1. orthorhombic CrSb2 (space group Pnnm): DFT (r2SCAN) vibrational entropy (50 K) 13.8 J/(mol K), vibrational entropy (100 K) 41.1 J/(mol K), vibrational entropy (200 K) 83.1 J/(mol K), vibrational entropy (298 K) 111.0 J/(mol K), vibrational entropy (600 K) 162.0 J/(mol K), vibrational entropy (1000 K) 199.8 J/(mol K); vs experiment: standard entropy 115 J/(mol K) (298.15 K, adiabatic calorimetry from 5 K)
2. tetragonal MgZrIr2 (space group P4/mmm): DFT (r2SCAN) energy above hull 42 meV/atom, cohesive energy 6.21 eV/atom, states at Fermi level 0.29 per eV per atom, unenhanced Sommerfeld coefficient 2.76 mJ/(mol K²), density 12.68 g/cm³, formation energy with spin-orbit coupling -0.778 eV/atom